First-principles data

crystal & space group & system & experimental value & theory & remark & calculated VBM–CBM gap [eV] \\
\hline
SrCu$_2$Si & R$\bar{3}$m, #166 & - & - & DFT (r2SCAN) & - & 0.00 \\
Cs3HgBr5 & I4/mcm & - & - & hybrid DFT (HSE06) & - & 3.55 \\
Cu$_3$AlS$_4$ & P$\bar{4}$3m, #215 & - & - & r2SCAN+rVV10 & - & 0.00 \\
CaC2-type barium peroxide & - & +4.5% shear deformation between [110] and [001] & - & DFT (LDA) & - & 2.05 \\
Na$_3$MgNbO$_5$ & C2, #5 & - & - & hybrid DFT (HSE06) & - & 5.30 \\
Mg$_2$CdZnS$_4$ & Pm, #6 & - & - & DFT (LDA) & - & 1.88 \\
RaPbCl$_6$ & R$\bar{3}$, #148 & - & - & r2SCAN+rVV10 & - & 1.66 \\
zinc-blende cadmium sulphide & - & - & band gap 2.5 eV (β, zincblende) & DFT (PBEsol) & - & 0.97 \\
Li8S3O & Pm-3m & - & - & DFT (LDA) & - & 2.86 \\
GaAlPSb & Pmm2, #25 & - & - & hybrid DFT (HSE06) & doubtful: the step to a band edge, which was taken from another method's bands, may not hold here & 1.02 \\
KBe2H5 & C2/c & - & - & hybrid DFT (HSE06) & - & 5.84 \\
TmCuAs$_2$ & P4/nmm, #129 & - & - & DFT (PBE) & 4f levels left out & 0.00 \\
PbAl$_2$ZrO$_6$ & R32, #155 & - & - & HSE06@PBE & - & 3.64 \\
tungsten(VI) dichloride dioxide & Pmc2$_1$, #26 & - & WO2Cl2 (Cc): band gap 2.8 eV (UV-vis diffuse reflectance) & r2SCAN+D4 & - & 2.52 \\
lithium cyanate & R3m, #160 & - & - & r2SCAN+rVV10 & - & 5.29 \\
TaNb$_3$ & P4/mmm, #123 & same cell size and shape as TaMo$_3$ & - & DFT (PBE) & - & 0.00 \\
aluminum antimonide & - & +0.75% strain applied along the [111] axis & unstrained AlSb (sphalerite, F-43m): band gap 1.6 eV (298 K) & PBE+D3(BJ) & - & 1.19 \\
Ba2Rh5B4 & Fmmm & - & - & DFT (r2SCAN) & - & 0.00 \\
Rb$_2$BaPb & Fm$\bar{3}$m, #225 & - & - & hybrid DFT (HSE06) & - & 0.00 \\
BP & F-43m & on the lattice of BAs & unstrained BP (F-43m): band gap 2.1 eV (indirect) & GW (G0W0 from PBE) & - & 2.15 \\
NbC & Cmcm & - & NbC (phase not stated): band gap 0 eV (a metal, no gap) & DFT (PBE) & - & 0.00 \\
K2MgSc2S5 & R3m & - & - & hybrid DFT (HSE06) & - & 2.23 \\
VNbN$_2$ & P$\bar{3}$m1, #164 & same cell size and shape as VMoN$_2$ & - & DFT (LDA) & - & 0.00 \\
Mn$_2$Ni$_3$Ge & R$\bar{3}$m, #166 & - & - & DFT (r2SCAN) & - & 0.00 \\